Computed values

[r2SCAN meta-GGA] HgMg3Se3Te [P3m1], (11-20) plane strained biaxially by -1.2% (remark: without LO-TO splitting): top optical phonon = 295 cm-1
[HSE12s] Ta3N5 [Cmcm], -3% uniaxial strain along [001]: calculated band gap = 2.31 eV
[r2SCAN meta-GGA] Ba2Pt2In [Immm]: mean Bader basin volume (Ba) = 27.1 Å³, mean Bader basin volume (Pt) = 28.9 Å³, mean Bader basin volume (In) = 26.9 Å³
[HISS] rhodium boride (RhB) [Immm]: density of states within about 0.2 eV of the Fermi level = 0.295 states/eV per atom, mean Fermi velocity = 4.659 10⁵ m/s
[AM05] scandium iron germanide (ScFeGe) [I4/mmm], AFM stacking of FM (100) layers: density of states within about 0.4 eV of the Fermi level = 0.632 states/eV per atom, largest spin moment on one atom = 0.000 μB; vs lab value: ScFeGe (hexagonal Fe2P-type, P-62m): ordered moment 0.53 μB (single crystal, for Fe, 4 K, single-crystal neutron diffraction)
[r2SCAN meta-GGA] glassy Ta2O5–SiO2–HfO2 (29.9 mol% Ta2O5, 46.8 mol% SiO2, 23.4 mol% HfO2) (remark: a learned potential made the glass): static dielectric constant = 10.555
[HSE06 hybrid DFT] CdIn4As4S [R3m]: calculated band gap = 0.47 eV
[r2SCAN+rVV10] dysprosium chloride (DyCl3) [Cmcm], (021) face, terminated by Cl over Dy: outer atoms move out from slab middle (Cl) = -0.02 Å
[r2SCAN meta-GGA] hafnium zirconium nitride (Hf3ZrN4) [P63/mmc], interstitial Se: change of the cell's net moment with one Se atom added = 0.00 μB
[PET-OMAD-S (machine-learned potential)] Ti2Al3 intermetallic [Fdd2]: lowest optical phonon at the zone centre (negative if imaginary) = 97.29 cm⁻¹
[r2SCAN meta-GGA] lithium uranium niobium oxide (LiUNbO6) [P21/c], at T = 300 K: lattice thermal conductivity = 3.4 W/(m K), isotopically pure lattice thermal conductivity = 3.4 W/(m K), lattice thermal conductivity in 100 nm grains = 2.6 W/(m K), lattice thermal diffusivity = 1.4 mm²/s, isochoric heat capacity = 2.35 MJ/(m³ K), heat capacity weighted anharmonic linewidth percent of frequency = 3.6
[r2SCAN+rVV10] chromium oxide (CrO3) [Pnma]: elastic constant (C44) = 9.8 GPa, elastic constant (C55) = 23.0 GPa, elastic constant (C66) = 14.1 GPa
[r2SCAN+rVV10] Sr2IrAl intermetallic [R3m]: bulk modulus = 31 GPa
[r2SCAN meta-GGA] Mg4AuIn2 [I4/mmm]: nearest neighbours (Mg–Au) = 2.75 Å, nearest neighbours (Mg–In) = 3.13 Å
[r2SCAN with HSE06 band edges] Sn7GeO16 [Immm], Ge vacancy: unpaired electrons (charge -4) = 0.00
[TM] Hf2CB [I41/amd]: volume = 13.0 Å³/atom
[r2SCAN meta-GGA] Cu2PtSn intermetallic [Pmmn]: mean Bader charge (Cu) = 0.13 e, mean Bader charge (Pt) = -0.97 e, mean Bader charge (Sn) = 0.70 e
[HSE06+D3] C5FeO5 [C2/c], under 1.5 GPa pressure: mean electron mass = 3.08 m_e
[DFT (PBEsol)] zirconium platinum gallium antimonide (Zr2Pt2GaSb) [I-42d], ε_[110] = +2.4%, uniaxial: energy relative to the unstrained cell = 6.277 meV/atom, uniaxial stress, positive in tension = 4.156 GPa
[r2SCAN+rVV10, corrected for spin-orbit coupling] CsAg5Te3 [P42/mnm]: calculated least direct gap = 0.08 eV
[MACE-MPA-0 (machine-learned potential)] aluminum oxide (Al2O3) [P63/mmc], (10-10) face, film thickness 5.2 Å: surface energy = 1.15 J/m2; vs lab value: Al2O3 (phase not stated): mean surface energy 0.905 J/m² (face)
[r2SCAN+rVV10] FrTl4Br5 [Immm]: electron density of states mass = 0.75 m_e, effective density of conduction states at 300 K = 1.6e+19 per cm³, distance to the next conduction band = 0.15 eV, hole mass = 0.86 m_e, hole density of states mass = 1.4 m_e, effective density of valence states at 300 K = 3.9e+19 per cm³
[r2SCAN meta-GGA] La3CoGa10 intermetallic [Pmmm]: volume = 20.4 Å³/atom
[r2SCAN+rVV10] RbSeS2 [P1]: electron density of states mass = 1.4 m_e, effective density of conduction states at 300 K = 4.2e+19 per cm³, distance to the next conduction band = 0.50 eV, hole mass = 1.2 m_e, hole density of states mass = 2.7 m_e, effective density of valence states at 300 K = 1.1e+20 per cm³
[r2SCAN with HSE06's shift] glassy SiO2–K2O (85.1 mol% SiO2, 14.9 mol% K2O) (remark: a learned potential made the glass): calculated Tauc gap = 6.336 eV, refractive index at 633 nm = 1.478
[r2SCAN meta-GGA] Cd3Si on amorphous ZrO2 (remark: a learned potential made the glass): work function of the parted electrode = 4.105 eV, unrelaxed work of separation = 0.904 J/m²
[r2SCAN+SOC] Hf4Zn2Sn5 [P2/m] (remark: doubtful: it includes the strain energy of another functional's geometry): energy of formation = -0.17 eV/atom
[r2SCANh] smithsonite (ZnCO3) [R-3c]: elastic constant C33 = 169 GPa, elastic constant C44 = 46.7 GPa, elastic constant C66 = 77.0 GPa
[PET-MAD-S 1.6 (machine-learned potential)] In5GaP3Sb3 [P3m1]: elastic constant C44 = 22.53 GPa, Poisson's ratio (Hill average) = 0.292, Vickers hardness (empirical estimate) = 3.855 GPa, longitudinal speed of sound in a polycrystal = 4.072 km/s, transverse speed of sound in a polycrystal = 2.208 km/s, elastic Debye temperature = 238.4 K
[r2SCAN+rVV10] PtCoO2(11-20)/CoF2(100) stack (remark: this method failed a lab check: work of separation): work of separation = 1.80 J/m²
[PET-OMat-S+D3(BJ) (machine-learned potential)] YHgNS [R-3m] (remark: doubtful: the cell is unstable against strain in DFT): elastic constant C44 = 8.04 GPa, Poisson's ratio (Hill average) = 0.336
[PET-OMAD-S (machine-learned potential)] ZrMoSiGe [Pmm2] (remark: doubtful: it relaxed to a cell whose proportions differ from the given one's by over 8%): lowest optical phonon at the zone centre (negative if imaginary) = 78.88 cm⁻¹